| Crystal | Symmetry | Case | Functional | Remark | Highest zone-center phonon frequency [cm⁻¹] | observed |
|---|---|---|---|---|---|---|
| Li2MgSiTe4 | I-42m | - | HSE06 | without LO-TO splitting | 390 | - |
| Se6SnTaTi | P3m1 | biaxially strained by +2% in the (10-10) plane, cell otherwise fixed | r2SCAN+D3(BJ) | without LO-TO splitting | 291 | - |
| C6H3Cl2NO2 | P2_1/m | - | r2SCAN+D3(BJ) | without LO-TO splitting | 3226 | - |
| Co2FePt | P4/mmm | - | r2SCAN | without LO-TO splitting | 259 | - |
| AgAlGeSe4 | I-4 | - | LDA | without LO-TO splitting | 363 | - |
| wakefieldite (O4VY) | - | - | HSE06+D3 | without LO-TO splitting | 955 | highest zone-centre phonon = 891.1 cm⁻¹ (Raman) |
| CGeSn6 | P3m1 | - | PBEsol | without LO-TO splitting | 509 | - |
| LaPPd | P6_3/mmc | - | r2SCAN | without LO-TO splitting | 269 | - |